{"compound": "NaCl-type LuN", "system": "single point on the r2SCAN geometry", "method": "DD-RSH-CAM with spin-orbit coupling", "calculated minimum vertical gap between the valence and conduction bands [eV]": 1.38, "experiment": "smallest direct gap = 1.6 eV (optical interband edge)"}
{"compound": "Ag2GeO3", "space_group": "P2_12_12_1", "system": "conduction-band electrons", "method": "r2SCAN with spin–orbit coupling", "remark": "The undoped crystal's own electrons and holes change the coefficient by 10 μV/K or more up to 10¹⁸ per cm³ at 600 K and up to 10¹⁹ at 900 K, and the second set's often at heavier doping and lower temperature too. Those values hang on the gap, and on giving electrons and holes the same relaxation time. r2SCAN usually makes a gap too narrow. HSE06 gives these bands a gap of 1.29 eV", "Seebeck coefficient (1e+18 cm⁻³ doping, 900 K) [uV/K]": -245, "Seebeck coefficient (1e+19 cm⁻³ doping, 900 K) [uV/K]": -250, "Seebeck coefficient (1e+20 cm⁻³ doping, 900 K) [uV/K]": -160}
{"compound": "Bi2Se3", "space_group": "R-3c", "method": "GGA-PBEsol", "formation energy from the elements [eV/atom]": -0.30, "experiment": "Bi2Se3 (R-3m): formation enthalpy = -140.2 kJ/mol"}
{"compound": "aluminum scandium hafnium oxide glass (Sc/(Al+Sc+Hf) = 0.34, Hf/(Al+Sc+Hf) = 0.07)", "method": "r2SCAN+rVV10", "remark": "a learned potential made the glass", "electronic dielectric constant εel": 3.48, "static permittivity εs": 13.1}
{"compound": "GaN", "system": "antisite gallium on the nitrogen sublattice", "method": "r2SCAN with HSE06 band edges", "remark": "further charges may be stable", "charge-state transition level (+2/+1) referenced to the VBM [eV]": 1.16, "charge-state transition level (+2/+1) under the CBM [eV]": 2.04}
{"compound": "Ra2AcOsO6", "space_group": "Fm-3m", "method": "HSE", "calculated VBM–CBM gap [eV]": 2.13}
{"compound": "YAg2Zn9", "space_group": "R-3m", "method": "r²SCAN", "elastic constant C11 [GPa]": 158, "elastic constant C12 [GPa]": 69.3, "elastic constant C13 [GPa]": 51.1, "elastic constant C33 [GPa]": 167, "elastic constant C44 [GPa]": 34.8, "elastic constant C14 [GPa]": 7.8}
{"compound": "CeOsSi3", "space_group": "I4mm", "method": "revTPSS", "density of electronic states g(E) within roughly 0.2 eV on either side of the Fermi level [states/eV per atom]": 0.823}
{"compound": "Sr2Ge2Se5", "space_group": "P2_1/c", "method": "r2SCAN+rVV10", "modulus of rigidity [GPa]": 21, "Young modulus [GPa]": 53}
{"compound": "CaAl4S7", "space_group": "Pmn2_1", "system": "silicon replacing aluminum, 4b lattice site, (x, y, z) = (0.12, 0.65, 0.22), growth limit where this defect forms most easily", "method": "r2SCAN with HSE06 band edges", "formation energy for EF in the middle of the band gap [eV]": 0.34}
{"compound": "TiAl/CdS(000-1)", "method": "r²SCAN", "specific interfacial energy [J m-2]": -0.0946}
{"compound": "RbNaPu2Br8", "space_group": "P2/m", "method": "r2SCAN+rVV10 shifted to the HSE06 gap", "index of refraction at 35° to the a-axis for a wavelength of 589 nm": 1.69, "refractive index along the b axis at 589 nm": 1.76, "n at 589 nm along the indicatrix axis 38° from the crystallographic c axis": 1.78}
{"compound": "Sr3Ca3GeO8", "space_group": "C2/m", "method": "GGA-PBEsol", "mean clamped-ion dielectric constant": 3.704, "directionally averaged long-wavelength refractive index": 1.925}
{"compound": "CrIr5", "space_group": "P-62m", "method": "r²SCAN", "nearest-neighbour bond length d(Cr–Ir) [angstrom]": 2.68, "smallest iridium–iridium separation d_min [angstrom]": 2.68}
{"compound": "In4As3Sb", "space_group": "Pmm2", "method": "GGA-PBEsol", "lowest ω_opt(Γ) (< 0 if imaginary) [1/cm]": 39.28}
{"compound": "Sr3IrCu", "space_group": "Pmmn", "method": "r²SCAN", "average interband dielectric loss factor ε″ over the 800–2500 nm band": 24}
{"compound": "YPt4GaAl2", "space_group": "R-3m", "method": "r²SCAN", "occupation n_4d per Y atom": 1.9, "band center ε_4d − EF of occupied Y states [eV]": -2.42, "occupation n_5d per Pt atom": 9.0, "band center ε_5d − EF of occupied Pt states [eV]": -3.92, "occupation n_4s per Ga atom": 1.1, "band center ε_4s − EF of occupied Ga states [eV]": -8.30}
{"compound": "LaAgGa2", "space_group": "Pnma", "method": "r²SCAN", "mean atoms-in-molecules (AIM) basin volume for La [Å3]": 22.4, "mean atoms-in-molecules (AIM) basin volume for Ag [Å3]": 22.3, "mean atoms-in-molecules (AIM) basin volume for Ga [Å3]": 19.9}
{"compound": "Mg2Sc2MoWO8", "space_group": "C2/m", "system": "P = 10 GPa", "method": "r²SCAN", "remark": "not the ground state", "maximum local spin moment [μ_B]": 1.457}
{"compound": "TaSi", "space_group": "Immm", "method": "r²SCAN", "Fermi-level density of states [per eV per atom]": 0.14}
{"compound": "CN6O", "space_group": "Pnma", "system": "at 3 GPa", "method": "r2SCANh", "photon energy at which the absorption coefficient reaches 10 μm⁻¹ [eV]": 4.588, "reflectance at 589 nm [%]": 11.30, "index of refraction n for 589 nm light": 2.013, "Im(ñ) at 589 nm": 0.000, "index of refraction n for 193 nm light": 1.672, "Im(ñ) at 193 nm": 0.408}
{"compound": "Ba3WO6", "space_group": "C2/m", "system": "conduction-band electrons", "method": "r2SCAN with spin–orbit coupling", "maximum power factor divided by relaxation time at 300 K [×10¹⁰ W/(m K² s)]": 9.7, "maximum power factor divided by relaxation time at 600 K [×10¹⁰ W/(m K² s)]": 27, "maximum power factor divided by relaxation time at 900 K [×10¹⁰ W/(m K² s)]": 39}
{"compound": "Ti3Fe2Ga", "space_group": "P4/mmm", "method": "r²SCAN", "largest magnetic moment from the spin density integrated over an atomic sphere [μ_B]": 1.80}
{"compound": "HfSnAs2", "space_group": "P-6m2", "method": "r²SCAN", "occupation n_4p per As atom": 3.8, "band center ε_4p − EF of occupied As states [eV]": -3.11}
{"compound": "YAg(CO3)2 (11-1)", "space_group": "C2/c", "system": "YCO2 termination above O, from the bulk band edges", "method": "r²SCAN", "surface ionization energy [eV]": 6.30}
{"compound": "Y6Cu5Ag", "space_group": "Cmmm", "method": "r²SCAN", "imaginary part of the dielectric constant due to interband transitions at 3 eV": 6.2, "imaginary part of the dielectric constant due to interband transitions at 5 eV": 8.0}
{"compound": "KTe", "space_group": "Pbam", "system": "-1.6% biaxial strain in the (001) plane", "method": "r²SCAN", "remark": "doubtful", "mean clamped-ion dielectric constant": 6.479, "directionally averaged long-wavelength refractive index": 2.545}
{"compound": "Sr2MnWO6", "space_group": "P2_1/c", "system": "element: O", "method": "harmonic phonons in HSE06 (as a correction to r2SCAN's, with PBEsol+U's Born charges)", "lowest ω_opt(Γ) from HSE06 (< 0 if imaginary) [1/cm]": 81, "maximum HSE06 phonon frequency at Γ (no NAC) [1/cm]": 837, "wavenumber of the softest cell-doubling phonon with the HSE06 hybrid functional (negative when imaginary) [1/cm]": 61, "minimum phonon frequency ω_min from the HSE06 hybrid functional (negative if imaginary, otherwise 0) [1/cm]": 0, "highest HSE06 phonon frequency [1/cm]": 837, "mean phonon wavenumber at the HSE06 level [1/cm]": 309, "experiment": "highest zone-centre phonon = 830 cm⁻¹ (powder, Raman)"}
{"compound": "La2Au3Zn4Al", "space_group": "P-4m2", "method": "r²SCAN", "ħω_p (intraband, unscreened) [eV]": 4.78, "lowest principal unscreened plasma frequency [eV]": 3.37, "lowest plasmon energy [eV]": 12.19, "localised surface plasmon Q factor (−ε1/ε2) for 633 nm light": 0.57, "solar absorptance at zero transmittance [%]": 34, "visible transmittance T_vis at a film thickness of 10 nm [%]": 34}
{"compound": "NaIF2", "space_group": "P6_3/mmc", "method": "r²SCAN", "lowest ω_opt(Γ) (< 0 if imaginary) [1/cm]": -67.13}
{"compound": "HfTi2Si3", "space_group": "C2/c", "method": "GGA-PBEsol", "lowest ω_opt(Γ) (< 0 if imaginary) [1/cm]": 120.3}
{"compound": "Sr2Pd4Si3", "space_group": "Cmce", "method": "r²SCAN", "formation energy from the elements [eV/atom]": -0.66}